Simulation summary

At the r²SCAN level, Mo$_{2}$BiAgO$_{8}$ (No. 82) (remark: signs depend on the cell's orientation) shows a second-harmonic generation coefficient d31 of -7.59 pm/V and a second-harmonic generation coefficient d14 of 3.10 pm/V.
According to G0W0 and the Wannier-Mott model, for the lowest exciton, which may be dark or indirect, Al$_{4}$BaSe$_{7}$ (No. 7) (at the r2SCAN+rVV10 geometry) (remark: with the binding by the Wannier–Mott model) has a computed optical (excitonic) gap of 3.97 eV.
At the r²SCAN level, ordered Ta$_{3}$W$_{0.5}$Mo$_{0.5}$ (No. 139) (biaxial ε$_{∥}$ = +1%, (110) plane) shows a computed electronic band gap of 0.00 eV.
According to AM05, zinc-blende BP (No. 216) (remark: without LO-TO splitting) has a maximum zone-center phonon frequency (no LO-TO splitting) of 829 cm^-1. As measured, it has a highest zone-centre phonon of 794 cm⁻¹ (zinc blende, 300 K, Raman scattering).
According to r²SCAN, orthorhombic perovskite GaNdO$_{3}$ (at 600 kelvin) has a median MFP of heat-carrying phonons of 18 nm, a median v$_{g}$ of heat-carrying phonons of 3.0 km/s and a thermal-conductivity-weighted median phonon lifetime of 5.9 ps.
According to r²SCAN, V$_{2}$ZrSrO$_{8}$ (No. 164) has a conduction-band effective mass parallel to the ab plane of 1.1 m_0 and an effective electron mass in the c direction of 4.0 m_0.
According to r²SCAN, Zn$_{9}$Sc$_{2}$Y (No. 166) has a ratio of absorption cross-section to particle volume for a small sphere suspended in water at wavelengths of 400 to 700 nm of 19 μm²/μm³ and a ratio of absorption cross-section to particle volume for a small sphere suspended in water at wavelengths of 700 to 1350 nm of 6.1 μm²/μm³.
At the GGA-PBEsol level, PdCo$_{3}$ (No. 187) shows a mass density of 10.14 g/cm3, a ⟨d$_{NN}$⟩ of 2.454 angstrom, an a of 2.564 angstrom, a lattice constant c of 8.147 angstrom and an average of the 12 shortest interatomic distances from the Pd site of 2.592 angstrom.
According to HSE, ScZrS (P4/nmm) has a computed electronic band gap of 0.00 eV.
According to r2SCAN + spin-orbit coupling, CuRhCoV (No. 216) has an orbital magnetic moment of cobalt with spins along the b axis of 0.049 μ_B and a cobalt orbital moment m$_{orb}$ for S ∥ a of 0.047 μ_B.
At the r2SCAN+U+rVV10 shifted to the HSE06 gap level, VUCsBr$_{6}$ (No. 149) shows a direct absorption onset at α = 1 μm⁻¹ of 3.06 eV, a computed absorption onset relative to the band gap of 0.00 eV, a direct absorption onset at α = 10 μm⁻¹ of 3.80 eV, a direct optical absorption coefficient α at λ = 589 nm of 0.00 per μm and an ideal solar cell efficiency η (thickness L = 0.5 μm, direct absorption) of 3.4 %.
At the r2SCAN shifted to the HSE06 gap + spin-orbit coupling level, PbLiP (No. 166) shows a computed absorption onset relative to the band gap of 0.38 eV, a direct absorption onset at α = 10 μm⁻¹ of 1.58 eV, a direct optical absorption coefficient α at λ = 589 nm of 22 per μm and an ideal solar cell efficiency η (thickness L = 0.5 μm, direct absorption) of 4.8 %.